{"compound": "YRuIr", "space_group": "Imma", "method": "PBEsol+DMFT", "electronic heat capacity coefficient γ [mJ/(mol K²)]": 9.183}
{"compound": "Hf2TiGa2(1 0 0) surface", "space_group": "P4/mbm", "system": "10.4 Å film", "method": "PBEsol+DMFT", "electronic heat capacity coefficient γ [mJ/(mol K²)]": 24.755}
{"compound": "Fe7Co9", "space_group": "I4/mmm", "method": "PBEsol+DMFT", "electronic heat capacity coefficient γ [mJ/(mol K²)]": 276.6}
{"compound": "Rh3CoGa2", "space_group": "P2/m", "method": "PBEsol+DMFT", "electronic heat capacity coefficient γ [mJ/(mol K²)]": 54.096}
{"compound": "TaMoIr2", "space_group": "Cmmm", "method": "PBEsol+DMFT", "electronic heat capacity coefficient γ [mJ/(mol K²)]": 7.160}
{"compound": "CrTiTaC3", "space_group": "Imm2", "method": "PBEsol+DMFT", "electronic heat capacity coefficient γ [mJ/(mol K²)]": 25.296}
{"compound": "VSn4S4Se6", "space_group": "P3m1", "method": "PBEsol+DMFT", "electronic heat capacity coefficient γ [mJ/(mol K²)]": 80.85}
{"compound": "ruthenium diboride (RuB2)", "space_group": "Pmmn", "system": "+1% biaxial strain in the (100) plane", "method": "PBEsol+DMFT", "electronic heat capacity coefficient γ [mJ/(mol K²)]": 1.440, "measured": "RuB2 (Pmmn): Sommerfeld coefficient = 1.65 mJ/(mol K²) (from 0.085 to 3 K, from the heat capacity, on a polycrystal)"}
{"compound": "1T-molybdenum(IV) telluride (MoTe2)", "space_group": "P-3m1", "method": "PBEsol+DMFT", "electronic heat capacity coefficient γ [mJ/(mol K²)]": 2.859}
{"compound": "TiPt4", "space_group": "R-3m", "method": "PBEsol+DMFT", "electronic heat capacity coefficient γ [mJ/(mol K²)]": 12.575}
{"compound": "ordered Mo1.5W1.5Si", "space_group": "R32", "method": "PBEsol+DMFT", "electronic heat capacity coefficient γ [mJ/(mol K²)]": 4.468}
{"compound": "RuIr2Co2", "system": "(0001) film, about 10 Å thick (on the ordered crystal's own axes), with Rh for the outermost Ir", "method": "PBEsol+DMFT", "electronic heat capacity coefficient γ [mJ/(mol K²)]": 58.05}
{"compound": "NiFeS2", "space_group": "P-4m2", "method": "PBEsol+DMFT", "electronic heat capacity coefficient γ [mJ/(mol K²)]": 28.064}
{"compound": "Ti4TaFe5(1 1 0) surface", "space_group": "P4/mmm", "system": "4.2 Å film", "method": "PBEsol+DMFT", "electronic heat capacity coefficient γ [mJ/(mol K²)]": 40.32}
{"compound": "vanadium diantimonide (VSb2)", "space_group": "I4/mcm", "system": "-3% biaxial strain in the (110) plane, other dimensions held", "method": "PBEsol+DMFT", "electronic heat capacity coefficient γ [mJ/(mol K²)]": 8.409}
{"compound": "CuCo2Sn", "space_group": "P4/mmm", "method": "PBEsol+DMFT", "electronic heat capacity coefficient γ [mJ/(mol K²)]": 32.252}
{"compound": "Ta4WRu", "space_group": "P4/mmm", "method": "PBEsol+DMFT", "electronic heat capacity coefficient γ [mJ/(mol K²)]": 7.638}
{"compound": "ordered MnSi0.5Ge1.5", "space_group": "Amm2", "method": "PBEsol+DMFT", "remark": "not the ground state", "electronic heat capacity coefficient γ [mJ/(mol K²)]": 38.13}
{"compound": "La2Ru2Cd", "space_group": "Immm", "method": "PBEsol+DMFT", "electronic heat capacity coefficient γ [mJ/(mol K²)]": 11.050}
{"compound": "Sr3RuSb2O6", "space_group": "P-3m1", "method": "PBEsol+DMFT", "electronic heat capacity coefficient γ [mJ/(mol K²)]": 8.84}
{"compound": "PdAu", "space_group": "R-3m", "method": "PBEsol+DMFT", "electronic heat capacity coefficient γ [mJ/(mol K²)]": 1.704}
{"compound": "Ti2TaMoPt4Al8", "space_group": "Fmm2", "method": "PBEsol+DMFT", "electronic heat capacity coefficient γ [mJ/(mol K²)]": 28.53}
{"compound": "ScZrTi2Sb2", "space_group": "I4mm", "method": "PBEsol+DMFT", "electronic heat capacity coefficient γ [mJ/(mol K²)]": 15.342}
{"compound": "MgLaNi2Bi2", "space_group": "P-3m1", "method": "PBEsol+DMFT", "electronic heat capacity coefficient γ [mJ/(mol K²)]": 9.450}